Calculated properties

ZnC4H4O4 [C2] by r2SCAN -> static permittivity 3.9
BeZn2S2Se [P3m1] by PBEsol -> static permittivity 9.1
AlNb3(PO4)6 [R3] by r2SCAN -> static permittivity 10.5
HgSb4S8 [C2/c] by PBEsol -> static permittivity 87.9; vs measured: static permittivity 27 (livingstonite, single crystal, in the basal plane, 295 K, at microwave frequency, natural crystal, microwave dielectric spectroscopy)
Sr3AlSb3 [Cmce] by r²SCAN and r²SCAN+rVV10 -> static permittivity 15.7
Co2FeGeO6 [R3] by r²SCAN+U and HSE06 -> static permittivity 13.2
GaAl4P2As3 [I-4m2], ε_[110] = +0.75%, uniaxial by r2SCAN -> static permittivity 10.4
Sr3Ge2O7 [I4/mmm] by r2SCAN -> static permittivity 16.8
NaCuZrS3 [Cmcm] by r2SCAN -> static permittivity 41.2
CuGaSeS [Cc] by r2SCAN -> static permittivity 10.8
LaP3O9 [C2221] by r2SCAN -> static permittivity 7.2
full-Heusler Fe2NbAl [Fm-3m] by r2SCAN -> static permittivity 57.4
Li3PO4 [I-42m] by GAM -> static permittivity 5.9
Sr2Sc2Si2PN5 [P1] by PBEsol -> static permittivity 18.7
beta-Ag2MoO4 by r²SCAN+rVV10 -> static permittivity 9.4; vs measured: static permittivity 8.1 (polycrystal, microwave permittivity)
La4MgAl2SiO12 [R-3] by r2SCAN -> static permittivity 28.7
KSmPdO3 [C2/m] by HSE06 -> static permittivity 12.6
Sc2GeSe4 [Fd-3m] by PBEsol (remark: doubtful) -> static permittivity 25.1
Zr3Pd4Bi2Sb2 [I-42m] by r2SCAN -> static permittivity 21.8
SrBe2P2 [I4/mmm] by PBEsol (remark: doubtful) -> static permittivity 26.2
zircon-type ZrSiO4 by r2SCAN -> static permittivity 12.3; vs measured: static permittivity 12.5 (zircon)
Sr2CdO2I2 [C2/m] by HSEsol -> static permittivity 10.6
orthorhombic Y2TiO5 [Pnma] by r²SCAN+rVV10 -> static permittivity 14.5
BeMg3Se2Te2 [Pmm2] by PBEsol -> static permittivity 8.6